Formula  Symmetry  measured  Theory  r2SCAN+U vibrational entropy S_vib at 298 K [J/(mol K)]  Phonon heat capacity at 298 K in the harmonic approximation (r2SCAN+U) [J/(mol K)]  r2SCAN+U frequency of the lowest cell-doubling zone-boundary phonon (imaginary modes listed as negative) [cm⁻¹]  First phononic bandgap edge ratio f_upper/f_lower from r2SCAN+U (1 when there is no gap)  Highest Γ-point phonon frequency without LO-TO splitting (r2SCAN+U) [cm⁻¹]  Imaginary soft-mode frequency from r2SCAN with a Hubbard U correction (most negative value, 0 if none) [cm⁻¹]
Rb2V3O8  P4bm  -  harmonic phonons (r²SCAN+U, with PBEsol+U's Born charges)  326  244  24  1.13  1012  0
Mn3V2Si3O12 garnet  -  -  harmonic phonons (r²SCAN+U, with PBEsol+U's Born charges)  334  348  83  1.21  1008  0
Ti2VO5  C2/c  -  harmonic phonons (r²SCAN+U, with PBEsol+U's Born charges)  129.6  149.6  97  1  722  0
pyrophanite (manganese titanate) (MnTiO3)  -  standard entropy = 104.9 J/(mol K) (298.15 K, evaluated compilation), heat capacity = 99.85 J/(mol K) (298.15 K, evaluated compilation), highest zone-centre phonon = 684 cm⁻¹ (ilmenite, ceramic, 300 K, Raman spectroscopy)  harmonic phonons (r²SCAN+U, with PBEsol+U's Born charges)  90.0  95.5  105  1  676  0